First-principles data

rock-salt ytterbium phosphide / DFT-LDA / compression modulus 78 GPa; vs lab value: bulk modulus 104 GPa (295 K, synchrotron powder X-ray diffraction under pressure)
Ag2 Ca2 In1 (C2/c) / r2SCAN meta-GGA / compression modulus 48 GPa
Ag6BiF12 (P-1) / r2SCAN meta-GGA / compression modulus 52 GPa
Mg2PdAu4Zn (P4/mmm) / r2SCAN meta-GGA / compression modulus 122 GPa
Ag2 F5 Mn1 (C2/c) / r2SCAN+U / compression modulus 58 GPa
Ga3 In2 Zn1 (Cm) / r2SCAN meta-GGA / compression modulus 53 GPa
As1 Ge3 P2 (C2/m) / r2SCAN+rVV10 / compression modulus 34 GPa
Ca1 Pd4 (I4/m) / r2SCAN meta-GGA / compression modulus 118 GPa